At the r²SCAN+rVV10 level, WTa$_2$O$_7$ (C2/c, monoclinic) (remark: the magnetic order is undecided) shows a largest atomic moment of 0.90 μB, a magnetisation of 0.20 T, a size of the spin polarisation at Fermi level of 100 % and a lead of parallel spins over the best other order of 0.0 meV per magnetic atom.
According to r²SCAN+U, NaCuVF7 (C2/c) has a largest atomic moment of 0.76 μB, a magnetisation of 0.00 T and a lead of parallel spins over the best other order of -17 meV per magnetic atom.
According to r²SCAN+rVV10, NdCo2Ge2 (I4/mmm) (remark: 4f moments left out) has a largest atomic moment of 1.06 μB, a magnetisation of 0.00 T, a size of the spin polarisation at Fermi level of 0.00 % and a lead of parallel spins over the best other order of -32 meV per magnetic atom.
At the r²SCAN+rVV10 level, CrBi$_2$S$_4$ (C2/m, monoclinic) (remark: the magnetic order is undecided) shows a largest atomic moment of 2.72 μB, a magnetisation of 0.08 T, a size of the spin polarisation at Fermi level of 4 % and a lead of parallel spins over the best other order of 0.0 meV per magnetic atom.
According to r²SCAN+U, Mn$_8$CuY$_7$Te$_8$O$_{48}$ (P1, triclinic) (remark: the magnetic order is undecided) has a largest atomic moment of 3.35 μB, a magnetisation of 0.40 T and a lead of parallel spins over the best other order of 1 meV per magnetic atom.
At the r²SCAN+rVV10 level, molybdenum diphosphide (Pnnm, orthorhombic) shows a largest atomic moment of 1.11 μB, a magnetisation of 0.00 T and a lead of parallel spins over the best other order of -118.3 meV per magnetic atom.
At the r²SCAN+rVV10 level, V3AlBi (I4/mmm) shows a largest atomic moment of 1.57 μB, a magnetisation of 0.00 T and a size of the spin polarisation at Fermi level of 0.00 %.
According to r²SCAN+rVV10, Mn$_3$MoAs$_3$ (C2/m, monoclinic) has a largest atomic moment of 3.85 μB, a magnetisation of 0.72 T, a size of the spin polarisation at Fermi level of 7 % and a lead of parallel spins over the best other order of -30 meV per magnetic atom.
In the lab, NiO (Fm-3m) shows an ordered moment of 1.81 μB (single crystal, for Ni, form factor extrapolated to Q = 0, neutron diffraction). According to r²SCAN+rVV10, cubic nickel monoxide has a largest atomic moment of 1.57 μB, a magnetisation of 0.00 T and a lead of parallel spins over the best other order of -173 meV per magnetic atom.
According to r²SCAN+U+rVV10, Ti2Si2O7 (C2/m) has a largest atomic moment of 0.73 μB, a magnetisation of 0.00 T and a lead of parallel spins over the best other order of -10 meV per magnetic atom.
According to r²SCAN+rVV10, Fe$_2$TaAs$_3$ (Pmn2$_1$, orthorhombic) (remark: the magnetic order is undecided) has a largest atomic moment of 2.24 μB, a magnetisation of 0.01 T, a size of the spin polarisation at Fermi level of 5 % and a lead of parallel spins over the best other order of -106 meV per magnetic atom.
According to r²SCAN, Ir$_2$CeP$_2$ (P4/nmm, tetragonal) has a largest atomic moment of 0.69 μB, a magnetisation of 0.00 T, a size of the spin polarisation at Fermi level of 0.00 % and a lead of parallel spins over the best other order of -27 meV per magnetic atom.
According to r²SCAN, CsMnH3 (R-3m) (remark: the magnetic order is undecided) has a largest atomic moment of 3.67 μB, a magnetisation of 0.00 T and a lead of parallel spins over the best other order of 0.0 meV per magnetic atom.
According to r²SCAN+U, Cr$_2$AgNa$_2$O$_8$ (P2$_1$/c, monoclinic) has a largest atomic moment of 0.41 μB, a magnetisation of 0.00 T and a lead of parallel spins over the best other order of -12 meV per magnetic atom.
At the r²SCAN level, IrFe$_3$Sc$_2$ (R$\bar{3}$m, rhombohedral) shows a largest atomic moment of 2.75 μB, a magnetisation of 0.84 T, a size of the spin polarisation at Fermi level of 29 % and a lead of parallel spins over the best other order of 176 meV per magnetic atom.
At the r²SCAN level, FeCoGe2 (Pm-3m) shows a largest atomic moment of 1.87 μB, a magnetisation of 0.29 T, a size of the spin polarisation at Fermi level of 21 % and a lead of parallel spins over the best other order of -64 meV per magnetic atom.
At the r²SCAN+U level, Mn$_5$H$_2$F$_8$ (C2/m, monoclinic) shows a largest atomic moment of 4.26 μB, a magnetisation of 0.00 T and a lead of parallel spins over the best other order of -52 meV per magnetic atom.
At the r²SCAN level, AlCuMnLi (F$\bar{4}$3m, cubic) shows a largest atomic moment of 3.91 μB, a magnetisation of 0.88 T, a size of the spin polarisation at Fermi level of 97 % and a lead of parallel spins over the best other order of 138 meV per magnetic atom.
As measured, MnO (rock-salt, Fm-3m) has an ordered moment of 4.7 μB (for Mn). According to r²SCAN+U, manganese monoxide (I$\bar{4}$m2, tetragonal) has a largest atomic moment of 3.99 μB, a magnetisation of 0.00 T and a lead of parallel spins over the best other order of -178 meV per magnetic atom.
At the r²SCANh level, Cr$_3$KCs$_2$H$_{12}$ (Pmna, orthorhombic) (remark: the magnetic order is undecided) shows a largest atomic moment of 2.20 μB, a magnetisation of 0.14 T and a lead of parallel spins over the best other order of -72 meV per magnetic atom.
At the r²SCAN level, MgCoGa (P4122) shows a largest atomic moment of 1.39 μB, a magnetisation of 0.33 T, a size of the spin polarisation at Fermi level of 27 % and a lead of parallel spins over the best other order of 12 meV per magnetic atom.
According to r²SCAN, CsBa6Zr7O21 (P63/mmc) (remark: the magnetic order is undecided) has a largest atomic moment of 0.30 μB, a magnetisation of 0.02 T and a size of the spin polarisation at Fermi level of 87 %.
When CrVO4 (Cmcm) is measured, the ordered moment is 2.1 μB (powder, for Cr, 4.2 K, low-resolution neutron diffraction). At the r²SCAN+U level, chromium orthovanadate (Pmn2$_1$, orthorhombic) shows a largest atomic moment of 2.35 μB, a magnetisation of 0.59 T and a lead of parallel spins over the best other order of 6 meV per magnetic atom.
According to r²SCAN, Nb4VN6 (P-31m) (remark: the magnetic order is undecided) has a largest atomic moment of 0.97 μB, a magnetisation of 0.10 T, a size of the spin polarisation at Fermi level of 74 % and a lead of parallel spins over the best other order of -1 meV per magnetic atom.
At the r²SCAN+U level, MgMnF4 (P2/c) (remark: the magnetic order is undecided) shows a largest atomic moment of 4.26 μB, a magnetisation of 0.82 T and a lead of parallel spins over the best other order of 0.0 meV per magnetic atom.
According to r²SCAN+U, Ni2FeO4 (Fd-3m) has a largest atomic moment of 3.74 μB, a magnetisation of 0.33 T, a size of the spin polarisation at Fermi level of 100 % and a lead of parallel spins over the best other order of -121 meV per magnetic atom.
At the r²SCAN+rVV10 level, RuO$_7$N$_2$ (P4bm, tetragonal) shows a largest atomic moment of 0.46 μB and a lead of parallel spins over the best other order of -52 meV per magnetic atom.
At the r²SCAN+U level, TiGeMoO6 (P-421m) (remark: the magnetic order is undecided) shows a largest atomic moment of 1.13 μB, a magnetisation of 0.00 T and a lead of parallel spins over the best other order of -1 meV per magnetic atom.
According to r²SCAN+rVV10, ScCr2As2 (P4/nmm) (remark: the magnetic order is undecided) has a largest atomic moment of 3.30 μB, a magnetisation of 0.00 T, a size of the spin polarisation at Fermi level of 0.00 % and a lead of parallel spins over the best other order of -282 meV per magnetic atom.
At the r²SCAN level, PdFe$_6$ (P$\bar{3}$m1, trigonal) shows a largest atomic moment of 3.06 μB, a magnetisation of 2.31 T, a size of the spin polarisation at Fermi level of 67 % and a lead of parallel spins over the best other order of 4 meV per magnetic atom.
According to r²SCAN+U, Cu$_3$Y$_2$O$_6$ (P6/mmm, hexagonal) has a largest atomic moment of 0.43 μB and a magnetisation of 0.00 T.
According to r²SCAN, Tb4HgS2 (R-3m) (remark: 4f moments left out; the magnetic order is undecided) has a largest atomic moment of 0.09 μB, a magnetisation of 0.04 T and a size of the spin polarisation at Fermi level of 32 %.